Na3Sr2OsO6 [C2/m] by r2SCAN meta-GGA => electron effective mass m* 9.50 m₀
orthorhombic TaO(PO₄) [Pnma, no. 62], n-type carriers by HSE06+SOC => absolute Seebeck coefficient S(T = 900 K) at doping level N = 1e+18 cm⁻³ -732 uV/K, absolute Seebeck coefficient S(T = 900 K) at doping level N = 1e+19 cm⁻³ -533 uV/K, absolute Seebeck coefficient S(T = 900 K) at doping level N = 1e+20 cm⁻³ -334 uV/K, absolute Seebeck coefficient S(T = 900 K) at doping level N = 1e+21 cm⁻³ -128 uV/K
C6H4N3NaO3S [P21/c] by r²SCAN+rVV10 => volume per atom 11.7 A^3/atom [measured: volume = 12.19 Å³/atom (193 K, diffraction)]
tetragonal Sc₂CoIn [P4/mmm, no. 123] by r2SCAN meta-GGA => C11 143 GPa, C12 42.8 GPa, C13 67.9 GPa, C33 120 GPa, C44 71.7 GPa, C66 63.3 GPa
trigonal BaAlNpO₆ [P312, no. 149] by r²SCAN shifted to the HSE06 gap => RI at 589 nm (polarization ⊥ c) 2.14, RI at 589 nm (along c) 1.99
tetragonal ordered Ba₀.₅Sr₀.₅ZnF₄ [I4̄, no. 82], n-type carriers by r²SCAN+SOC => absolute Seebeck coefficient S(T = 900 K) at doping level N = 1e+18 cm⁻³ -563 uV/K, absolute Seebeck coefficient S(T = 900 K) at doping level N = 1e+19 cm⁻³ -366 uV/K, absolute Seebeck coefficient S(T = 900 K) at doping level N = 1e+20 cm⁻³ -179 uV/K
monoclinic Tl₄InBr₇ [C2/m, no. 12] by r²SCAN+rVV10 => hole effective mass at 6° from [101̄] 0.63 m₀, hole effective mass at 17° from [101] 3.7 m₀, effective mass of holes in the b direction 4.2 m₀
Ca2BiH [P4/nmm] by r2SCAN meta-GGA => m_n* parallel to the (001) plane 0.56 m₀, electron effective mass along the c axis 0.40 m₀
inverse spinel MgIn₂O₄ [P4₁22, no. 91] by r2SCAN meta-GGA => first moment of the normalized magnesium partial phonon density of states 326 cm⁻¹, first moment of the normalized indium partial phonon density of states 174 cm⁻¹, first moment of the normalized oxygen partial phonon density of states 436 cm⁻¹
rhombohedral ordered Cd₀.₅Hg₀.₅Se₀.₅Te₀.₅ [R3m, no. 160], +2% biaxial strain parallel to (0001) by SevenNet-l3i5+D3(BJ) (machine-learned potential) => lowest q = 0 optical phonon frequency ν_opt (minus sign if imaginary) 18.59 cm⁻¹
orthorhombic Sr₂BN₂F [Pnma, no. 62] by r2SCAN meta-GGA => effective mass of holes in the b direction 0.94 m₀, effective mass of holes in the a direction 1.4 m₀, m_h* along c 2.9 m₀
orthorhombic RhB₂ [Pmmn, no. 59] by r²SCAN+D3(BJ)+SOC => volume per atom 9.1 A^3/atom
monoclinic CaPbC₄N₄S₄ [C2, no. 5] by PET-OMAD-S (machine-learned potential) => lowest q = 0 optical phonon frequency ν_opt (minus sign if imaginary) 40.12 cm⁻¹
orthorhombic Ho₂CuB₈O₁₆ [Pbam, no. 55] by r²SCAN+U => opposite-spin valence band edge below the VBM 0.09 eV, energy separation between the spin-up and spin-down conduction band minima 2.75 eV
monoclinic Cu₂(AsO₄)Cl [P2₁/m, no. 11], for T = 600 K by r2SCAN meta-GGA => cubic anharmonic force as a percentage of the harmonic force at classical thermal displacements 25, 100 × τ_4ph⁻¹/τ_total⁻¹ for heat-carrying modes 23, percentage of lattice thermal conductivity from wave-like tunnelling 30
Ba4Au3Si20 [Pm-3n] by r2SCAN meta-GGA => K_0 85 GPa
β-Al₀.₇₅Ga₁.₂₅O₃/β-Al₁.₅Ga₀.₅O₃ heterojunction, coherently strained to (010)-oriented β-Al₁.₅Ga₀.₅O₃ by a dielectric-dependent hybrid+SOC (remark: this method failed a lab check: barrier for holes) => valence band lineup (β-Al₀.₇₅Ga₁.₂₅O₃ measured from β-Al₁.₅Ga₀.₅O₃) 0.151 eV
orthorhombic ordered Mg₀.₂₅Zn₀.₇₅O [Pmn2₁, no. 31] by r2SCAN meta-GGA => slope of the CB edge energy vs. temperature at T = 300 K in a fixed cell -0.20 meV/K, zero-point shift ΔE_CBM excluding lattice expansion -101 meV, fixed-lattice ΔE_CBM(300 K) -134 meV
tetragonal CuHg₂BSe₄ [I4̄, no. 82] by r2SCAN meta-GGA => average phonon frequency ⟨ω⟩ 173 cm⁻¹, T_D derived from the average phonon frequency 332 K, largest frequency gap in the phonon band structure 274 cm⁻¹, zero-point vibrational energy 32.2 meV/atom, constant-volume specific heat (Cv, 298 K) 0.232 J/g·K
orthorhombic YAl₂Sn₂ [Cmcm, no. 63] by r2SCAN meta-GGA => perceptual lightness L* 88, redness (a*) 1, b* (CIELAB color) -1, C* value in CIELAB color space 1
orthorhombic Ir₂C [Pnnm, no. 58] by HSE06 hybrid DFT (remark: without LO-TO splitting) => ω_max(Γ) 672 cm⁻¹
LaAg3S3 [R-3] by r2SCAN meta-GGA => maximum polar LO phonon wavenumber 289 cm⁻¹
monoclinic PdTe₅ [P2/m, no. 10], (101̄) facet by r²SCAN+rVV10 => work function Φ 4.75 eV
orthorhombic YScIr₂ [Cmmm, no. 65] by r2SCAN meta-GGA => volume-normalised absorption cross-section of a small spherical particle in water over 400–700 nm 24 μm²/μm³, volume-normalised absorption cross-section of a small spherical particle in water over 700–1350 nm 3.9 μm²/μm³